Simulation summary

Calculations on tetragonal Mn3 Sc1 Ti2 (P4/mmm) with DFT (PBEsol) yield a density ρ of 6.137 g/cm^3, an avg. NN distance rNN of 2.566 Å, a unit-cell edge length a of 3.009 Å, a c-axis length of 9.127 Å and a d_avg (Mn site to first-shell neighbours) of 2.756 Å.
Calculations on triclinic C₁₉H₁₈ClNO (P-1) with r²SCAN+rVV10 yield a per-atom electron population of the occupied N(2p) states of 3.4, a mean energy of the filled nitrogen 2p states measured from the valence band edge of -7.11 eV, a per-atom electron population of the occupied Cl(3p) states of 5.7 and a mean energy of the filled chlorine 3p states measured from the valence band edge of -0.73 eV.
With DFT (r2SCAN), we obtain for orthorhombic Bi1 Pd3 Sb2 (Cmcm) a formation energy from the elements of -0.39 eV atom⁻¹.
Calculations on hexagonal Ag1 Au1 K6 O2 (P-6m2) with DFT (r2SCAN) (remark: doubtful) yield a directional harmonic mean hole mass ⟨1/mh*⟩⁻¹ of 3.784 m_0.
Calculations on orthorhombic Al1 Lu2 Ru1 (Amm2) with DFT (r2SCAN) yield a net magnetic moment μ of 0.00 μB/atom.
With r²SCAN+rVV10 with HSE06 band edges, we obtain for the HfSeS/MoTeSe vdW heterojunction a conduction band offset of HfSeS with respect to MoTeSe of -0.529 eV.
With DFT (r2SCAN), we obtain for tetragonal Ag2 Pd5 Ti1 (I4/mmm) a first-neighbor distance r(Pd–Pd) of 2.71 Å, a shortest Ti–Pd distance of 2.71 Å and a shortest Pd–Ag distance of 2.83 Å.
Calculations on Cu2ZnMnS4 (I-42m) with DFT (r2SCAN) yield a S-site Vzz of -0.59 ×10²¹ V/m², an EFG asymmetry (S) of 0.70, a magnitude of CQ(S) of 0.995 MHz and a highest pure quadrupole resonance frequency of sulfur of 0.537 MHz.
With DFT (r2SCAN), we obtain for orthorhombic Nb1 Pd1 Pt1 (Cmcm) an imaginary dielectric function ε2 (interband only) at 3 eV of 24 and an imaginary dielectric function ε2 (interband only) at 5 eV of 11.
With r²SCAN+rVV10, we obtain for monoclinic Be2 Br1 Cl3 (Cm) a volume of 23.0 Å3/atom.
With DFT (r2SCAN), we obtain for tetragonal Ca1 Pd4 Si2 (P4₂/mnm) a root-mean-square Fermi velocity of 0.50 ×10⁶ m/s, a logarithmic average phonon frequency ω_log of 17 meV, a coupling-weighted RMS phonon energy of 23 meV, a λ⟨ω²⟩ of 200 meV², a phonon energy at which the cumulative electron-phonon coupling λ(ω) reaches half its total of 17 meV and a phonon cutoff energy of 43 meV.
Calculations on scheelite-type BaWO₄ (I4₁/a) with r²SCAN0 yield an elastic stiffness constant C33 of 88.4 GPa, an elastic stiffness constant C44 of 29.8 GPa and an elastic stiffness constant C66 of 38.0 GPa.
Calculations on K4CaU3O12 (Im-3m) with DFT (r2SCAN) yield a formation energy from the elements of -3.06 eV atom⁻¹.
Calculations on platinum digermanide (101)/copper (111) with r²SCAN+rVV10 yield a work of separation per unit area of 2.62 J m-2 and a shortest film–substrate distance of 2.32 Å.
With DFT (r2SCAN), we obtain for half-Heusler FeTiTe an upper limit of the phonon spectrum of 363 cm^-1, a zone-center wavenumber νLO of the highest longitudinal mode of 363 cm^-1, an average phonon frequency of 217 cm^-1, a Debye temperature θD from the average phonon frequency of 416 K, a maximum phonon gap width Δω_max of 20 cm^-1 and a phonon zero-point energy EZP of 40.3 meV per atom.
Calculations on spinel Y₂MgSe₄ with r²SCAN+rVV10 yield a calculated band gap of 1.77 eV.
Calculations on triclinic F1 Mg1 Mn5 O9 (P1) with r²SCAN+U yield an elastic modulus c24 of 8.3 GPa, an elastic modulus c25 of 0.3 GPa, an elastic modulus c26 of 2.5 GPa, an elastic modulus c34 of 46.4 GPa, an elastic modulus c35 of 7.7 GPa and an elastic modulus c36 of 2.5 GPa.
Calculations on hexagonal B1 Co4 Ho1 (P6/mmm) with DFT (r2SCAN) yield a Ho 5d partial density of states at the Fermi level per eV per Ho atom of 0.28, a Co 3d partial density of states at the Fermi level per eV per Co atom of 0.63 and a B 2p partial density of states at the Fermi level per eV per B atom of 0.23.
With DFT (r2SCAN), we obtain for hexagonal Ca6 Ga2 Ru1 (P-62m) a rigidity modulus of 18.9 GPa, a tensile modulus of 48.2 GPa, a Poisson's ratio (μ) of 0.27, a density ρ of 3.18 g/cm^3, a bulk modulus (K) of 35.5 GPa and a universal elastic anisotropy index of 0.51.
With r²SCAN+rVV10, we obtain for rhombohedral Ru1 Sb4 Y3 (R-3m) a formation energy from the elements of -0.96 eV atom⁻¹.
With r²SCAN+rVV10, we obtain for rhombohedral Cs3 I8 In3 Sr1 (R-3m) an average Cs Bader charge of 0.81 e, an average Sr Bader charge of 1.54 e, an average In Bader charge of 0.65 e and an average I Bader charge of -0.74 e.
Calculations on rhombohedral Ba2 Cu1 O6 Re1 (R-3m) with hybrid DFT (HSE06) yield a calculated band gap of 1.64 eV.
With r²SCAN+rVV10, we obtain for Sn-119 Mossbauer data on hexagonal Se3 Sn1 Te1 (P6₃mc) a Sn Mössbauer isomer shift with respect to CaSnO₃ or SnO₂ of 3.12 mm/s, a ΔEQ(Sn) of 0.54 mm/s, a Sn-site Vzz of -6.50 ×10²¹ V/m² and an EFG asymmetry (Sn) of 0.00.
With DFT (r2SCAN), we obtain for rhombohedral Ba1 La2 Rh1 (R-3m) a magnitude of CQ(La) of 15.7 MHz and a highest pure quadrupole resonance frequency of lanthanum of 3.37 MHz.
With r²SCAN+U, we obtain for orthorhombic O5 Si1 V2 (Fddd) a r2SCAN+U BTE phonon MFP at 50% thermal conductivity accumulation at 300 K of 19.4 nm, a relative weight of four-phonon processes in the scattering of heat-conducting phonons at 300 K (r2SCAN+U Boltzmann transport) of 6.9 % and an enhancement of lattice thermal conductivity by isotopic purification at 300 K (r2SCAN+U) of 0.12 %.
Calculations on fluorine on the tellurium site in cubic K2 Te1 (Fm-3m) with r²SCAN+rVV10 with HSE06 band edges yield a zero-phonon energy for hole capture at a centre of charge 0 of 2.07 eV, a lattice reorganization energy λ (h⁺ capture, initial q = 0) of 0.51 eV, a mean phonon energy of the q → q + 1 hole-capture transition with q = 0 of 15 meV, a lower-bound Huang-Rhys factor for capture of a hole by the defect with charge 0 of 33.8, a ΔEb (classical, nonradiative hole capture, q = 0) of 1.19 eV and a luminescence peak if a centre of charge 0 captures a hole radiatively of 1.56 eV.
Calculations on monoclinic Mo1 O8 V2 (P2₁/m) with hybrid DFT (HSE06) yield a calculated minimum direct band gap of 3.22 eV.
Calculations on CaGeO₃ perovskite (Pnma) (T = 600 K) with DFT (r2SCAN) yield a third-order anharmonic force in classically sampled thermal configurations as a percent of the harmonic force of 20, a percentage contribution of four-phonon processes to the scattering of heat-carrying phonons of 11 and an off-diagonal contribution to lattice thermal conductivity in percent of 24.
Calculations on tetragonal As1 Sc4 Te3(100) (I4/mmm) (11.4 Å thick) with DFT-LDA yield a work function of 3.74 eV.
With r²SCAN with HSE06 band edges, we obtain for a film of YPb₃ on AlGaN₂ (10-10) (remark: this method failed its lab check) a Schottky barrier Φn of 1.99 eV and a Schottky barrier Φp of 2.20 eV.
With DFT (r2SCAN), we obtain for orthorhombic Li1 Se3 Ta1 (Pnma) (remark: doubtful: it includes the strain energy of another functional's geometry) a formation energy from the elements of -0.85 eV atom⁻¹.
Calculations on Ca2CuO3 (Immm) with PBE0 yield a Debye temp. of 576 K. In experiments on it, the Debye temperature is 513 K (polycrystal, calorimetric, heat capacity fit).